Compound; Space group; Case; experiment; Theory; Remark; Result
YFO (YFeO3); No. 161; -; YFeO3 (perovskite, Pnma): density 5.667 g/cm³ (from unit-cell volume); r²SCAN; -; "density 5.51 g/cm³; energy above competing phases 47 meV/atom; cohesive energy 6.23 eV/atom"
KYS2; R-3m; at 2 GPa; KYS2 (R-3m): optical gap 4.01 eV (at room temperature, from photoluminescence excitation spectra, on an Eu-doped single crystal); revPBE; -; theoretical band gap 2.4 eV
TiIrGe (titanium iridium germanide); No. 62; -; -; r²SCAN; -; "density 11.37 g/cm³; energy above competing phases -74 meV/atom; cohesive energy 6.01 eV/atom; states at Fermi level 0.77 per eV per atom"
Au2SiS4; No. 12; -; -; HSE; -; theoretical band gap 1.4 eV
Zn2SeS; P-4m2; I substituting for S, 1 in 8; -; r²SCAN; doubtful; substitution energy 2.6 eV
NaAuSe2 (sodium gold selenide); No. 14; -; -; r²SCAN+rVV10; -; formation energy -0.6 eV/atom
AlWO4 (aluminum tungsten oxide); No. 12; -; density 7.69 g/cm³ (single crystal); r²SCAN+D4; -; "density 7.73 g/cm³; energy above competing phases -19 meV/atom"
CaICl; P3m1; -; -; rev-vdW-DF2; -; "density 3.36 g/cm³; energy above competing phases 27 meV/atom"
carbon-doped Al22Ga26N48 subjected to +1% strain; -; -; -; VASP (PBEsol, Makov-Payne); -; "(+/−) depth -0.206 eV; correlation energy U 0.495 eV; optical ionisation energy 0.880 eV"
Al2GaAs2Sb; No. 156; neutral As vacancy (next to 1 Al and 3 Ga), 24-atom cell, chemical potentials of the pure elements; -; SevenNet-l3i5 (machine-learned potential); -; formation energy 2.6 eV
vanadium(II) oxide (VO); No. 194; transition: Néel; -; r²SCAN+U fit to orders; -; Curie-Weiss temperature by the fit to orders -2759 K
NiHg3In intermetallic; No. 166; -; -; r²SCAN; -; formation energy 0.0 eV/atom
HgLi2SBr2; No. 36; -; -; r²SCAN+rVV10; -; volume 25 Å³/atom
ordered Al0.5In0.5N; No. 166; -; -; revPBE; -; formation energy -0.1 eV/atom
La4Y7Mg7Cu2; P4mm; -; -; r²SCAN; -; "largest atomic moment 0.28 μB; magnetisation 0.01 T; size of the spin polarisation at Fermi level 5 %"
MgHfF6 (magnesium hafnium fluoride); No. 225; -; -; a fit to the RPA's screening (on r²SCAN's bands); -; inverse range of the screening 1.39 Å⁻¹